First-principles data

Ta3W2Ir (space group No. 123) | r²SCAN | DOS at the Fermi level (SOC included) 0.65 per eV per atom | cohesive energy including spin-orbit coupling 7.64 eV per atom
RbNa2BiCl6 (space group No. 146) | r2SCAN+rVV10 | electron effective mass mn* (density of states) 1.3 m_0 | NC (300 K) 3.7e+19 per cm³ | energy difference between the first and second conduction bands 0.34 eV | valence-band hole effective mass 9.2 m_0 | mdh* 14 m_0 | effective density of states for holes at T = 300 K 1.3e+21 per cm³
CsLi3Ta4Se12 (space group Im-3) | r²SCAN | E_form -0.9 eV per atom
VMoS2Se2 (space group No. 12) | r2SCAN+rVV10 | volume 19 Å^3/atom
C32H32N2O3 (space group No. 5) | r2SCAN+rVV10 | energy above the convex hull 144 meV per atom | cohesive energy Ec 5.05 eV per atom | density ρ 1.36 g/cm^3
PuB6 (plutonium hexaboride) (space group No. 221) | r²SCAN | λ_dip (reflectance) 470 nm | reflectivity at the dip wavelength 29 %
TaTiW4 (space group No. 12) | r²SCAN | average distance from the Ti site to its 8 nearest neighbors 2.793 Å
C6H15Cu6NS5 (space group No. 2) | r2SCAN+rVV10 | volume 11 Å^3/atom [experiment: volume 12.21 Å³/atom (293 K, diffraction)]
La8PtIn2 (space group C2/m) | r²SCAN | volume 32 Å^3/atom
Mg4ZnCd3In4 (space group No. 215) | r²SCAN | density of states within about 0.4 eV of the Fermi energy 0.348 states/eV per atom | maximum phonon frequency at Γ (simulation cell) 205.3 cm-1 | energy of mixing ΔE_mix (reference states: MgZnIn and MgCdIn, both in space group F-43m) -1.743 meV per atom
C20H10F2N2O2 (space group No. 2), Cl-for-F substitution (Cl(F)), in equilibrium with the competing phases the host would decompose into | r2SCAN+rVV10 with HSE06 band edges | defect formation energy at mid-gap 0.25 eV
KLi3B4O8 (space group No. 148) | HSE06 | calculated min. direct gap 7.26 eV | calculated band gap in the presence of spin-orbit coupling 7.11 eV